Simulation summary

r2SCAN predicts that La3AlBr3 [Pm-3m] has a line resistivity at 8 nm linewidth and 300 K (square cross-section, r2SCAN) of 90.1 μΩ-cm. r2SCAN predicts that Cs2CrVF6 [I4/mmm, no. 139] has a total magnetic moment per atom of 0.00 Bohr magnetons per atom. PBE gives InGa5P5As [P3m1, no. 156] (remark: doubtful) an ε(0) of 13.9. RPBE predicts that Ag3Sn [Pm-3m] has a mean atomic volume of 20.1 Å³/atom. Experiment gives Ag3Sn (Pmmn) a volume of 18.49 Å³/atom (diffraction). r²SCAN, of the electrons alone, at long wavelengths gives tetragonal BiOI [P4/nmm, no. 129] an optical anisotropy Δn of 0.444 and a refractive index of 2.640. r²SCAN+rVV10 gives InSnF7 [P21, no. 4] (remark: or more) a hole effective mass in the heaviest direction of 50 mₑ. HSE06@PBE predicts that ZnO ((0001) in-plane biaxial strain of -1.6%) has a theoretical band gap Eg of 2.57 eV. In experiments on unstrained ZnO (wurtzite, P63mc), the band gap is 3.2 eV. r²SCAN+U gives PbNi(SeO3)2 [Cmc21] a crystallographic density Dx of 5.94 g/cm³ and an energy above the convex hull of competing phases of -12 meV/atom. In the lab, PbNi(SeO3)2 (β, orthorhombic) shows a density of 5.996 g/cm³ (single crystal, calculated from X-ray cell). vdW-DF predicts that antifluorite Na2Se [Fm-3m, no. 225] (under 2 GPa pressure) (remark: doubtful) has a mh* (harmonic average over directions) of 0.842 mₑ. PBEsol gives Na4ICl3 [Pm-3m] a ΔEf of -1.69 eV per atom. PBE+D3(BJ) gives ordered InSe0.5S0.5 [P-6m2, no. 187] a mh* (harmonic average over directions) of 0.157 mₑ. PBE gives ScFe6Co6 [C2/m, no. 12] a theoretical band gap Eg of 0.00 eV. r2SCAN predicts that LaMgCo4 [F-43m, no. 216] has a ΔEf of 0.10 eV per atom. LDA gives the (10-10) surface of LiAuSn2 [P-3m1, no. 164] (film thickness 7.4 Å) (remark: doubtful) a N(E) within ~0.2 eV of EF of 0.349 states/eV per atom. r2SCAN predicts that BaUO4 [P21/c, no. 14] has a crystallographic density Dx of 7.32 g/cm³ and an atomization energy per atom of 6.54 eV per atom. Experimentally, BaUO4 (orthorhombic, Pbcm) has a density of 7.56 g/cm³ (298 K). r2SCAN predicts that Pt2Cu2H [Fd-3m, no. 227] has a mean atomic volume of 12.3 Å³/atom.